With AMSET in r2SCAN with spin-orbit coupling, we obtain for chlorargyrite (AgCl) (temperature: 300, carriers: holes, doping: 19) a thermoelectric power from AMSET for 10¹⁹ holes/cm³ at 300 K of 496 μV K⁻¹.
With r²SCAN, we obtain for CaSiN₂ [No. 152] a volume per atom of 12.2 Å3/atom. Measurements on CaSiN2 (Pbca) find a volume of 12.11 Å³/atom (150 K, diffraction).
With r2SCAN with spin-orbit coupling, we obtain for HgSbF₃ [No. 160] a fraction of the CBM spin texture along a single axis (r2SCAN) of 100 %, a CBM spin splitting (r2SCAN) of 49 meV, a valence-band-edge spin splitting calculated with r²SCAN of 0.000 meV, a Rashba parameter at the conduction band minimum (r2SCAN) of 0.58 eV Å and an α_R (VBM, r2SCAN) of 0.01 eV Å.
Calculations on wurtzite ZnS (+1% uniaxial strain along [0001]) with GGA-PBEsol yield a frequency of the lowest Γ-point optical mode (negative values denote imaginary frequencies) of 69.50 cm⁻¹.
With DD-r2SCANH with spin-orbit coupling, we obtain for Na₃SbO₃ [No. 217] a theoretical bandgap energy of 5.30 eV.
With GGA-PBEsol, we obtain for SnPb₂S₂Se [No. 139] an E_f of -0.51 eV per atom.
With r²SCAN, we obtain for RuRh [R-3m] a frequency of the lowest Γ-point optical mode (negative values denote imaginary frequencies) of 121.4 cm⁻¹.
Calculations on PtCOI2 [P-1] with r2SCAN+rVV10 yield an E_f of -0.40 eV per atom.
Calculations on Ca3NSb [Pm-3m] (-3% biaxial strain in the (111) plane) with PBE0@PBE yield a theoretical minimum direct band gap of 1.841 eV.
Calculations on the (110) surface of half-Heusler TiPtSn [F-43m] with r2SCAN+rVV10 yield a surface energy of 2.09 J m⁻².
Calculations on BaMg₄ [No. 139] with MACE-MPA-0 (machine-learned potential) yield a frequency of the lowest Γ-point optical mode (negative values denote imaginary frequencies) of 65.00 cm⁻¹.
Calculations on AgCuSb₂ [No. 164] with PET-OMat-S (machine-learned potential) yield a Voigt–Reuss–Hill shear modulus of 16.79 GPa, an E_VRH of 46.23 GPa, an elastic stiffness constant C11 of 84.90 GPa, an elastic stiffness constant C12 of 55.85 GPa, an elastic stiffness constant C13 of 45.35 GPa and an elastic stiffness constant C33 of 98.86 GPa.